Computed values

α-Al(110)/monoclinic ScAl₃N₄(010) [wurtzite (11-20)], coincidence cell 2
functional: r2SCAN+rVV10 with HSE06 band edges
remark: this method failed a lab check: a barrier's change between two metals on one substrate
n-type Schottky barrier: 1.69 eV
p-type Schottky barrier: 3.35 eV

orthorhombic Sc₄As₃S (space group Cmmm, no. 65)
functional: r²SCAN
median-to-maximum ratio of the plasma frequencies along the three principal axes: 0.99
solar-weighted absorptance of a planar surface: 61 %
light transmittance τ_v of a layer of thickness 10 nm under daylight illumination: 39 %
Q_LSP (−ε′/ε″) at 633 nm: 0.00
power reflection coefficient at 633 nm: 34 %
633 nm reflectivity contrast between light polarizations: 1 points

orthorhombic LiTlPu₂S₄ (space group Cmcm, no. 63)
functional: r2SCAN shifted to the HSE06 gap
long-wavelength limit of the optical refractive index n_∞: 2.49
electronic dielectric constant: 6.20
refractive index at a wavelength of 589 nm: 2.36
long-wavelength birefringence: 0.208
refractive-index anisotropy at 589 nm: 0.137
E_onset (direct absorption, α = 1/μm): 1.95 eV

Ba17Sr12 (space group R3m)
functional: r²SCAN
G: 4.2 GPa
modulus of elasticity in tension: 10.9 GPa
Poisson's ratio: 0.31
crystal density: 2.99 g/cm^3
bulk modulus: 9.4 GPa
universal anisotropy index (5G_V/G_R + K_V/K_R − 6): 0.57

TiW2Mn (space group F-43m), double counting: fixed, bands: r2scan, kelvin: 600
functional: r2SCAN+DMFT at 600 K with a fixed double counting
spectral weight on magnetic ions normalised to the total at the poorer edge of the DMFT energy gap, assigned 0 if there is no gap or a broad band sets it: 0.00 %

triclinic C₂₆H₂₈CoN₄O₁₂ (space group P1̄, no. 2)
functional: r2SCAN+rVV10
per-atom electron population of the occupied N(2p) states: 3.3
occupied N 2p band centre relative to the VBM: -6.02 eV
per-atom electron population of the occupied H(1s) states: 0.6
occupied H 1s band centre relative to the VBM: -7.17 eV
per-atom electron population of the occupied Co(3d) states: 7.2
occupied Co 3d band centre relative to the VBM: -1.75 eV

orthorhombic RbAuTlSb (space group Amm2, no. 38)
functional: HSE06
theoretical E_g^SOC: 0.00 eV

AgInSn2 (space group P4/mmm), +6.75% shear strain between [100] and [001]
functional: GGA-PBEsol
remark: without LO-TO splitting
maximum zone-center phonon frequency (no LO-TO splitting): 119 cm⁻¹

GdAlO3 perovskite (space group Pnma)
functional: PBE0
theoretical band gap: 7.67 eV
experimental value: optical gap = 7.08 eV (host exciton energy)

triclinic Gd₂Cu(SO₄)₂(TeO₃)₂ (space group P1̄, no. 2)
functional: r2SCAN+U
theoretical min. direct gap: 2.64 eV
theoretical E_g^SOC: 2.46 eV

I41/a CaMoO4(001) on I-4 Cu2ZnSnS4(001), fit 2
functional: r2SCAN+rVV10
interface separation energy: 0.696 J/m^2
shortest nearest-neighbour distance across the interface: 2.08 Å
interfacial dipole: -0.517 eV

NaMnBr4 (space group C2/c)
functional: r2SCAN+U+rVV10
conduction-band effective mass: 3.30 m0

rhombohedral Na₄RuH₆ (space group R3̄c, no. 167)
functional: r²SCAN
F_vib including zero-point energy at 50 K: 114 meV per atom
F_vib including zero-point energy at 100 K: 112 meV per atom
F_vib including zero-point energy at 200 K: 103 meV per atom
F_vib including zero-point energy at 298 K: 88 meV per atom
F_vib including zero-point energy at 600 K: 14 meV per atom
F_vib including zero-point energy at 1000 K: -131 meV per atom

rhombohedral CdGa₄As₄S (space group R3m, no. 160), F_S center, Δμ at the growth limit of lowest defect ΔH_f
functional: r2SCAN with HSE06 band edges
formation energy (E_F = E_g/2): 0.86 eV

cubic TiRuRhGa (space group F4̄3m, no. 216)
functional: r2SCAN with spin–orbit coupling
remark: The undoped crystal's own electrons and holes change the coefficient by 10 μV/K or more up to 10²⁰ per cm³ at 300 K, up to 10²⁰ at 600 K and up to 10²⁰ at 900 K, and the second set's often at heavier doping and lower temperature too. Those values, of which some even have their sign reversed, hang on the overlap, and on giving electrons and holes the same relaxation time. HSE06 gives these bands a gap of 0.09 eV
intrinsic σ/τ at 300 K: 25 ×10¹⁸ per Ω m s
intrinsic σ/τ at 600 K: 33 ×10¹⁸ per Ω m s
intrinsic σ/τ at 900 K: 43 ×10¹⁸ per Ω m s

monoclinic Al₂S₃ (space group Cc, no. 9), temperature: 600 K
functional: r²SCAN
third- to second-order force ratio F_3/F_2 in percent at classical thermal displacements: 23
percentage share of four-phonon interactions in the scattering of heat-conducting phonons: 20
off-diagonal contribution to lattice thermal conductivity in percent: 5